DFT results

DFT-HSE06 predicts that hexagonal Ca$_6$GaN$_5$ [P6$_3$/mcm] has an electronic permittivity of 4.74, a refractive index of 2.18, a birefringence of 0.104, a reflectance below the gap of 0.137 and an electronic polarisability of 27.5 Å³ per formula unit.
DFT-HSE06 predicts that triclinic Cs$_2$PSe$_5$ [P$\bar{1}$] has an electronic permittivity of 4.39, a refractive index of 2.10, a birefringence of 0.183, a reflectance below the gap of 0.125 and an electronic polarisability of 35.1 Å³ per formula unit.
r2SCAN+U and HSE06 gives triclinic MgV$_5$O$_{12}$ [P1] an electronic permittivity of 4.29, an ionic permittivity of 5.82, a refractive index of 2.07, a birefringence of 0.168, a reflectance below the gap of 0.122 and an electronic polarisability of 30.1 Å³ per formula unit.
DFT-HSE06 predicts that triclinic NbTeS$_4$ [P$\bar{1}$] has an electronic permittivity of 9.56, a refractive index of 3.09, a birefringence of 1.371, a reflectance below the gap of 0.261 and an electronic polarisability of 25.4 Å³ per formula unit.
r2SCAN and r2SCAN+rVV10 gives tetragonal MgHg$_2$Cd$_2$Se$_5$ [I$\bar{4}$m2] an electronic permittivity of 7.87, an ionic permittivity of 5.82, a refractive index of 2.81, a birefringence of 0.160, a reflectance below the gap of 0.225 and an electronic polarisability of 46.8 Å³ per formula unit.
r2SCAN and r2SCAN+rVV10 gives BaCa2ZnSe4 [Cmcm] (remark: has imaginary modes) an electronic permittivity of 5.40, a refractive index of 2.32, a birefringence of 0.045, a reflectance below the gap of 0.159, an electronic polarisability of 30.6 Å³ per formula unit and a highest polar longitudinal frequency of 264 cm-1.
r2SCAN and r2SCAN+rVV10 predicts that orthorhombic K$_2$CuSb [Cmcm] (remark: has imaginary modes) has an electronic permittivity of 6.25, a refractive index of 2.50, a birefringence of 0.490, a reflectance below the gap of 0.184, an electronic polarisability of 19.2 Å³ per formula unit and a highest polar longitudinal frequency of 253 cm-1.
r2SCAN+U and HSE06 gives rhombohedral Ni$_5$O$_8$ [R$\bar{3}$m] an electronic permittivity of 7.14, an ionic permittivity of 3.44, a refractive index of 2.67, a birefringence of 0.933, a reflectance below the gap of 0.207 and an electronic polarisability of 21.4 Å³ per formula unit.
DFT-HSE06 predicts that cubic LaRhTe [F$\bar{4}$3m] has an electronic permittivity of 13.0, a refractive index of 3.61, a birefringence of 0.000, a reflectance below the gap of 0.320 and an electronic polarisability of 14.4 Å³ per formula unit.
DFT-HSE06 gives monoclinic Ba$_2$Ti$_6$O$_{11}$N$_2$ [Cm] an electronic permittivity of 5.22, a refractive index of 2.29, a birefringence of 0.295, a reflectance below the gap of 0.153 and an electronic polarisability of 37.7 Å³ per formula unit.
r2SCAN+U and HSE06 predicts that Sr2Ni(SeO3)2Cl2 [P21/c] has an electronic permittivity of 3.29, an ionic permittivity of 7.14, a refractive index of 1.81, a birefringence of 0.090, a reflectance below the gap of 0.084 and an electronic polarisability of 21.8 Å³ per formula unit.
r2SCAN+U and HSE06 gives monoclinic BiNi$_2$BP$_2$O$_{10}$ [P2$_1$/m] an electronic permittivity of 3.45, an ionic permittivity of 8.23, a refractive index of 1.86, a birefringence of 0.053, a reflectance below the gap of 0.090 and an electronic polarisability of 18.5 Å³ per formula unit.
DFT-r2SCAN predicts that trigonal LaF$_3$ has an electronic permittivity of 2.76, an ionic permittivity of 12.1, a refractive index of 1.66, a birefringence of 0.004, a reflectance below the gap of 0.062 and an electronic polarisability of 4.83 Å³ per formula unit. When it is measured, the refractive index is 1.601 (single crystal, at 632.8 nm, 300 K).
DFT (LDA) gives 3C-SiC [F-43m] an electronic permittivity of 6.92. Experimentally, SiC (F-43m) has an electronic permittivity of 6.52.
DFT-r2SCAN gives orthorhombic Ba$_2$BiScO$_5$ [Cmc2$_1$] (remark: has imaginary modes) an electronic permittivity of 4.68, a refractive index of 2.16, a birefringence of 0.192, a reflectance below the gap of 0.135, an electronic polarisability of 20.1 Å³ per formula unit and a highest polar longitudinal frequency of 628 cm-1.
DFT-r2SCAN predicts that tetragonal SrCaZn$_2$F$_8$ [I$\bar{4}$] has an electronic permittivity of 2.25, an ionic permittivity of 9.30, a refractive index of 1.50, a birefringence of 0.007, a reflectance below the gap of 0.040 and an electronic polarisability of 11.3 Å³ per formula unit.
DFT-HSE06 predicts that monoclinic Cu$_2$(AsO$_4$)Cl [P2$_1$/m] has an electronic permittivity of 3.63, a refractive index of 1.90, a birefringence of 0.078, a reflectance below the gap of 0.097 and an electronic polarisability of 12.5 Å³ per formula unit.
DFT-HSE06 predicts that tetragonal CaCuO$_2$ [P4/mmm] has an electronic permittivity of 4.92, a refractive index of 2.22, a birefringence of 0.430, a reflectance below the gap of 0.143 and an electronic polarisability of 6.29 Å³ per formula unit.
DFT-HSE06 gives trigonal YAgS$_2$ [P3m1] an electronic permittivity of 5.76, a refractive index of 2.40, a birefringence of 0.015, a reflectance below the gap of 0.170 and an electronic polarisability of 13.7 Å³ per formula unit.
DFT-HSE06 gives tetragonal ZnBe$_3$O$_4$ [I$\bar{4}$2m] an electronic permittivity of 3.18, a refractive index of 1.78, a birefringence of 0.004, a reflectance below the gap of 0.079 and an electronic polarisability of 6.36 Å³ per formula unit.
r2SCAN and r2SCAN+rVV10 gives chalcopyrite ZnSiSb$_2$ an electronic permittivity of 14.2, an ionic permittivity of 0.72, a refractive index of 3.77, a birefringence of 0.044, a reflectance below the gap of 0.337 and an electronic polarisability of 21.1 Å³ per formula unit.
DFT-HSE06 gives trigonal K$_3$ErV$_2$O$_8$ [P$\bar{3}$m1] an electronic permittivity of 3.04, a refractive index of 1.74, a birefringence of 0.000, a reflectance below the gap of 0.073 and an electronic polarisability of 21.8 Å³ per formula unit.
r2SCAN+U and HSE06 gives BaCr(PO4)2 [P-3] an electronic permittivity of 3.68, an ionic permittivity of 8.89, a refractive index of 1.92, a birefringence of 0.085, a reflectance below the gap of 0.099 and an electronic polarisability of 17.3 Å³ per formula unit.
r2SCAN+rVV10 with independent particles and HSE06's gap predicts that defect stannite HgIn$_2$Te$_4$ (at the r2SCAN+rVV10 geometry) has an electronic permittivity of 9.63. As measured, HgIn2Te4 (I-42m) has an electronic permittivity of 8.57 (defect stannite, single crystal, in the basal plane, 300 K, infrared reflectivity).